Compound	Space group	System	Method	Remark	Result	measured
lutetium copper oxide (Lu3CuO5)	Pnma	-	r²SCAN	-	V/N 14 Å3/atom	-
C10H12Sb2O4	P-1	-	HSE06+D3(BJ)	-	electron band mass 1.64 m_e	-
β-B6O	-	-	r²SCAN	-	energy above hull (E_hull) 0.0 meV atom⁻¹; cohesive energy 6.47 eV atom⁻¹; crystallographic density Dx 2.63 g/cm³	B6O (B4C type, R-3m): density 2.65 g/cm³ (powder, calculated from cell for B12O2, X-ray density)
Sr3In3Ga8	Immm	-	r²SCAN	-	product of resistivity and electron mean free path along the least favourable axis 30.1 ×10⁻¹⁶ Ω m²	-
Mo3Si (111)/InGaO3 (0001) interface	-	-	r2SCAN+rVV10	this method failed a lab check: work of separation	interfacial work of separation 2.37 J/m2	-
lanthanum nitride (La3N2)	R-3m	-	r2SCAN+rVV10	-	spectral width of the hyperbolic regime 0.00 eV; absorptive part ε2 of the interband dielectric function averaged from 800 to 2500 nm 19	-
intermetallic Mg4Ga	Imma	-	r²SCAN	-	plasma frequency 6.26 eV; Fermi-surface rms average of vF 9.28 ×10⁵ m/s; product of electrical resistivity ρ and carrier mean free path λ 12.2 ×10⁻¹⁶ Ω m²; lowest Drude plasma frequency 5.88 eV; maximum plasma frequency 6.62 eV; product of resistivity and electron mean free path along the most favourable axis 11.3 ×10⁻¹⁶ Ω m²	-
magnesium gallium oxide (MgGa5O8)	F-43m	-	PBEsol	-	average DOS within approximately ±0.4 eV of the Fermi level 0.082 states/eV per atom; Hill-averaged shear modulus GH 65.04 GPa; VRH Young's modulus 173.4 GPa; elastic stiffness c11 235.6 GPa; elastic stiffness c12 142.5 GPa; elastic stiffness c44 81.38 GPa	-
lithium europium oxide (Li2Eu5O8)	C2/m	-	r²SCAN	-	calculated VBM–CBM gap 0.0 eV	-
calcium iridium oxide (Ca3IrO6)	Fm-3m	-	r²SCAN	-	unit cell dimension a 8.148 Å; crystallographic density Dx 5.015 g/cm³; mean NN distance 2.128 Å	-
Cs4Na3CaSbTe3	P4/nmm	-	r2SCAN+rVV10	-	V/N 40 Å3/atom	-
CuGaCOCl4	P-1	-	r2SCAN+rVV10	-	calculated direct gap Eg^dir 3.76 eV	-
rubidium silver niobium sulfide (Rb2AgNbS4)	Fddd	-	HSE06	-	calculated direct gap Eg^dir 3.15 eV; calculated band gap including spin-orbit coupling 3.13 eV	-
magnesium zinc selenide (Mg3ZnSe4)	P-43m	-	r2SCAN+rVV10	-	modulus of rigidity 19.2 GPa; Young's modulus 51.5 GPa; Poisson's ratio ν 0.34; crystallographic density Dx 3.75 g/cm³; bulk modulus under hydrostatic loading 54.4 GPa; universal anisotropy factor AU 1.1	-
intermetallic Ba2AgAu3Bi4	P-4m2	-	r2SCAN+rVV10	-	zz component of the Ba electric-field-gradient tensor in its principal axis system 1.83 ×10²¹ V/m²; electric field gradient asymmetry η at the barium nucleus 0.13; Ba NQCC (absolute value) 10.4 MHz; maximum barium nuclear quadrupole resonance (NQR) frequency 5.23 MHz; zz component of the Ag electric-field-gradient tensor in its principal axis system -2.07 ×10²¹ V/m²; electric field gradient asymmetry η at the silver nucleus 0.00	-
strontium iridium oxide (SrIrO3)	R-3c	-	r²SCAN	-	total spin moment (SOC included) 0.51 μB per formula unit	-
lithium niobium iron phosphide (LiNbFe2P2)	P2_1/m	-	r²SCAN	-	modulus of rigidity 74 GPa; Young's modulus 183 GPa	-
intermetallic CaMgCu2Al2	P-3m1	-	HSE06	doubtful: it includes the strain energy of another functional's geometry	enthalpy of formation -0.2 eV atom⁻¹	-
tantalum oxide (Ta2O5)	Pmmn	-	r2SCAN shifted to the HSE06 gap	-	static refractive index n(0) 2.08; optical dielectric constant 4.32; n at 589 nm 2.14; birefringence in the long-wavelength limit 0.252; birefringence at a wavelength of 589 nm 0.291; Abbe number 25	Ta2O5 (phase not stated): refractive index 2.28 (at 400 nm), electronic permittivity 4.84 (refractive index squared)
CsInF4·2H2O	C2/c	-	r²SCAN	-	energy above hull (E_hull) 0.0 meV atom⁻¹; cohesive energy 3.81 eV atom⁻¹; crystallographic density Dx 3.71 g/cm³	-
MgSiTeO6	P-31c	(10-12) surface, ending in 2 O over O, from the bulk band edges	HSE06	-	E_vac − E_CBM 4.1 eV	-
intermetallic Cu3Sn	I4/mmm	-	r²SCAN	-	bulk modulus B0 127 GPa	Cu3Sn (Pmmn): bulk modulus 113.8 GPa (ultrasonic pulse-echo)
B1 ZrN	-	-	optPBE-vdW	without LO-TO splitting	top zone-centre optical mode 476 1/cm	-
strontium lead tin oxide (SrPbSn2O6)	P4_2/mcm	-	HSE06	-	V/N 13 Å3/atom	-